{"compound": "LaAlSnS4", "space_group": "P21", "method": "r2SCAN", "density [g/cm3]": 3.73, "E_compound − E_competing phases [meV per atom]": 47, "energy of cohesion [eV/atom]": 4.70}
{"compound": "strontium manganese chloride (SrMnCl₅)", "space_group": "Pmmm", "method": "r²SCAN linear response", "magnon band width W_mag (linear-response method) [meV]": 44, "linear-response Curie–Weiss temperature Θ_CW [K]": -293, "spin-wave speed c from linear-response exchange parameters [km s⁻¹]": 31.0}
{"compound": "ordered ZnS₀.₅Te₀.₅", "space_group": "P3m1", "system": "+1% biaxial strain in the (0001) plane", "method": "PBE", "strain energy E_s [meV per atom]": 1.306, "avg. in-plane stress (+ = tension) [GPa]": 1.050}
{"compound": "lithium cobalt aluminum hydride (LiCoAlH₅)", "space_group": "P4/nmm", "method": "r2SCAN", "density [g/cm3]": 2.93, "energy of cohesion [eV/atom]": 2.93}
{"compound": "orthorhombic lanthanum lutetium oxide", "observed": "static permittivity = 22 (perovskite, single crystal)", "method": "r2SCAN", "ε(0)": 32.4}
{"compound": "dilead trioxide", "space_group": "P2₁/c", "system": "+2.4% uniaxial strain along [100]", "observed": "unstrained Pb2O3 (P21/c): volume = 15.28 Å³/atom (diffraction)", "method": "PBEsol", "cell volume per atom [Å³/atom]": 15.5}
{"compound": "hexagonal delafossite copper scandium oxide", "method": "PBEsol", "K_0 [GPa]": 149}
{"compound": "ordered Sb₀.₅PAs₀.₅Al", "space_group": "P3m1", "method": "HSE06", "theoretical band-gap energy [eV]": 0.00}
{"compound": "Na2O", "space_group": "Fm-3m", "system": "at 2.5 GPa", "observed": "Na2O (Fm-3m) at ambient pressure: volume = 14.25 Å³/atom (diffraction)", "method": "PBEsol", "cell volume per atom [Å³/atom]": 13.4}
{"compound": "V2CrSi", "space_group": "P42/mmc", "method": "PBE", "K_0 [GPa]": 212}
{"compound": "Cu2BeSiS4", "space_group": "I-42m", "method": "r²SCAN, at 300 K with vibrations", "vibrationally corrected r²SCAN volume at 300 K [Å³/atom]": 16.80}
{"compound": "ceria (ceric oxide)", "space_group": "Fm3̄m", "system": "at 10 GPa", "method": "PBEsol", "remark": "doubtful", "average electron effective mass [m0]": 2.87}
{"compound": "C14 Laves phase KAu₂", "space_group": "P6₃/mmc", "method": "PBE", "density [g/cm3]": 10.11, "E_compound − E_competing phases [meV per atom]": 11, "energy of cohesion [eV/atom]": 2.62, "Fermi-level density of states [per eV per atom]": 0.246}
{"compound": "epsilon-diindium trisulfide", "system": "(101̄1) surface plane, 5.5 Å film", "method": "PBE+D3", "surface ionization energy [eV]": 5.98}
{"compound": "Zn(HCO2)(OH)", "space_group": "Cc", "method": "r2SCAN", "theoretical band-gap energy [eV]": 5.07}
{"compound": "BaS2O7", "space_group": "P-1", "system": "gap: HSE06, wavelength: 589, thickness: 500", "method": "r2SCAN", "theoretical Kane energy parameter of the lowest vertical band-to-band transition [eV]": 0.01}
{"compound": "gittinsite (CaZrSi₂O₇)", "observed": "density = 3.63 g/cm³ (gittinsite)", "method": "HSE06", "theoretical smallest direct band-gap energy E_g,dir [eV]": 6.64, "density [g/cm3]": 3.64, "E_compound − E_competing phases [meV per atom]": 3}
{"compound": "Ti-Cd compound Ti₂Cd", "space_group": "I4/mmm", "method": "PBE", "density [g/cm3]": 6.23, "E_compound − E_competing phases [meV per atom]": -35, "energy of cohesion [eV/atom]": 3.85, "Fermi-level density of states [per eV per atom]": 0.67}
{"compound": "tetragonal silicon(IV) sulfide", "system": "-4.5% biaxial strain in the (001) plane", "method": "r2SCAN", "strain energy E_s [meV per atom]": 7.526, "avg. in-plane stress (+ = tension) [GPa]": -1.173}
{"compound": "rock-salt lead monotelluride", "space_group": "Fm3̄m", "observed": "smallest direct gap = 0.32 eV (rocksalt, 300 K, direct)", "method": "HSE06", "theoretical smallest direct gap [eV]": 0.818}
{"compound": "TiMnSb4", "space_group": "I422", "method": "r2SCAN", "highest magnetic moment on any atom [Bohr magnetons]": 3.77, "μ_0M [T]": 0.28, "spin polarization ratio at the Fermi energy (absolute value) [%]": 50, "min(E_non-FM) − E_FM [meV per magnetic atom]": 94.4}
{"compound": "manganese technetium oxide (MnTcO₄)", "space_group": "P2₁/c", "method": "r2SCAN", "net magnetic moment μ [Bohr magnetons per atom]": 0.00}
{"compound": "Ca-Mg-Hg compound CaMgHg", "space_group": "Pnma", "method": "r2SCAN", "solar absorptance α_s (flat surface) [%]": 28, "plasmonic figure of merit −ε′/ε″ at 350 nm": 1.10, "R at 350 nm [%]": 59, "T_vis (daylight, 10 nm thick film) [%]": 32, "difference in %R between polarizations (λ = 350 nm) [points]": 19}
{"compound": "CrPuS3", "space_group": "Pnma", "method": "r2SCAN", "density [g/cm3]": 6.97, "E_compound − E_competing phases [meV per atom]": 4, "energy of cohesion [eV/atom]": 4.72}